Calculations on monoclinic Ba3OSe2 (C2/c) with r2SCAN+rVV10 shifted to the HSE06 gap yield a refractive index n along [010] at λ = 589 nm of 2.20, a na(589 nm) of 2.21 and an index of refraction at 589 nm for light polarized perpendicular to the ab-plane of 2.23. Calculations on tetragonal GaAuPd2 (P4/mmm) with DFT (r2SCAN) yield a bulk modulus B of 167 GPa. With DFT (r2SCAN), we obtain for tetragonal HgZnS4C4N4 (I-4) a V/N of 20.3 Å3/atom. In experiments on it, the volume is 19.51 Å³/atom (293 K, diffraction). Calculations on Au3In2 (P-3m1) with DFT (r2SCAN) yield a Vzz(In) of -2.35 ×10²¹ V/m², an EFG asymmetry parameter η at the In site of 0.00, an absolute value of eQV_zz/h at the indium nucleus of 43.8 MHz and a highest pure quadrupole resonance frequency of indium of 7.31 MHz. With r2SCAN with spin–orbit coupling, we obtain for monoclinic MoVAs4 (Cm) a MCA constant of 0.0053 MJ/m³, a MCA energy of 0.0033 meV per magnetic atom and a spin-only saturation magnetization μ₀M_s of 0.08 T. Calculations on orthorhombic AuPd2Hf2 (Cmcm) with DFT (r2SCAN) yield an electron occupation of the 5d subshell per hafnium atom of 2.9, a centroid of the occupied Hf 5d PDOS (EF = 0) of -2.85 eV, an electron occupation of the 4d subshell per palladium atom of 9.2, a centroid of the occupied Pd 4d PDOS (EF = 0) of -3.72 eV, an electron occupation of the 5d subshell per gold atom of 9.5 and a centroid of the occupied Au 5d PDOS (EF = 0) of -5.43 eV. Calculations on clinohedrite (CaZnSiO4·H2O) with PBE0 yield a formation energy from the elements of -2.21 eV/atom. Calculations on monoclinic SnInSr2O6 (P21/c) with DFT (r2SCAN) yield an average Bader volume of Sr of 16.4 Å^3, an average Bader volume of In of 11.1 Å^3, an average Bader volume of Sn of 9.6 Å^3 and an average Bader volume of O of 14.1 Å^3. With r2SCAN+rVV10, we obtain for orthorhombic SrSn(010)/hexagonal MoTe2(0001) a shortest nearest-neighbour distance across the interface of 3.31 Å and an interface dipole barrier of -2.01 eV. With DFT (r2SCAN), we obtain for monoclinic Ba2SrB2O6 (C2/m) a CBM effective mass of 0.67 mₑ. With DFT (r2SCAN), we obtain for tetragonal Al5Pd4Nb (P4/mmm) an intensity reflection coefficient at 450 nm of 42 %, an intensity reflection coefficient at 550 nm of 52 %, an intensity reflection coefficient at 633 nm of 63 % and an intensity reflection coefficient at 650 nm of 64 %. With DFT (r2SCAN), we obtain for orthorhombic Zn5Cu3 (Cmmm) an average Bader volume of Cu of 12.9 Å^3 and an average Bader volume of Zn of 12.7 Å^3. Calculations on tetragonal Pd2ZrCa (P4/mmm) with LDA (VWN) yield a DOS near EF (about ±0.2 eV) of 0.651 states/eV per atom. Calculations on cubic Ar (argon) (Pm-3n) with DFT (LDA) yield a minimum optical phonon frequency ω_min at the Γ point (imaginary modes negative) of 19.43 1/cm. Calculations on monoclinic Au2Ag7Pt2 (C2/m) with DFT (r2SCAN) yield a V/N of 17.6 Å3/atom. With DFT (r2SCAN), we obtain for Cd4TaNbN6 (C2) (remark: without LO-TO splitting) an ω_max(Γ) of 776 1/cm.